Calculated properties

Be2SSe in P-4m2, P = 3 GPa; r2SCAN; volume 15.3 Å³ per atom
La3Ru2Sn7 in Cmmm; r2SCAN; volume 25.9 Å³ per atom
Hf2Nb2C3 in R-3m; r2SCAN; volume 13.2 Å³ per atom
SrHg2As2 in R-3m; r2SCAN; volume 28.5 Å³ per atom
Ba3FeTc2O9 in P-3m1; r2SCAN+U; volume 13.0 Å³ per atom
Cu2CdSnSeTe3 in Cm, uniaxial strain ε = +3% along [010]; HSE06; volume 29.3 Å³ per atom
BiScS3 in R3c; r2SCAN; volume 24.0 Å³ per atom
Y3NiZn2 in Pnma; r2SCAN; volume 22.2 Å³ per atom
AuAgIn4 in P4/mmm; PBEsol; volume 23.4 Å³ per atom
MgFe2O4 in Fd-3m; r2SCAN; volume 10.8 Å³ per atom [measured: volume 10.43 Å³/atom (diffraction)]
Fe4As3PSe4 in P1; PBEsol; volume 15.1 Å³ per atom
HfMnSi2 in Pbam; r2SCAN; volume 14.4 Å³ per atom
VTeI in P2_1/m; r2SCAN+rVV10; volume 29.1 Å³ per atom
Mg4NiCu2 in R-3m; r2SCAN; volume 16.6 Å³ per atom
Ba3SnS4 in Pm-3m; r2SCAN+rVV10; volume 30.7 Å³ per atom
Pa2SnO6 in Cmcm; r2SCAN; volume 15.4 Å³ per atom
NiPd12Pt3 in P4/mmm; r2SCAN; volume 14.8 Å³ per atom
SrSnP2O8 in C2/m; HSE06; volume 13.5 Å³ per atom [measured: SrSnP2O8 (C2/c): volume 13.23 Å³/atom (293 K, diffraction)]
Nb2ZnAl3 in R-3m; MACE-MPA-0 (machine-learned potential); volume 15.8 Å³ per atom
wurtzite CuI in P63mc; r2SCAN+rVV10; volume 26.7 Å³ per atom [measured: volume 28.51 Å³/atom (diffraction)]
FeSi2 in P42/mnm; SevenNet-0 (machine-learned potential); volume 15.3 Å³ per atom [measured: FeSi2 (P4/mmm): volume 12.47 Å³/atom (diffraction)]
strontium pyrovanadate (Sr2V2O7) in Cmc2_1; r2SCAN; volume 12.6 Å³ per atom [measured: Sr2V2O7 (P41): volume 14.50 Å³/atom (diffraction)]
Pt3Ge2Te in Pnma; r2SCAN+rVV10; volume 18.8 Å³ per atom
Zr2Co2Ag in Immm, (001) in-plane biaxial strain of +1.5%; EAM (force field) (remark: doubtful: it relaxed to a cell whose proportions differ from the given one's by over 8%); volume 17.0 Å³ per atom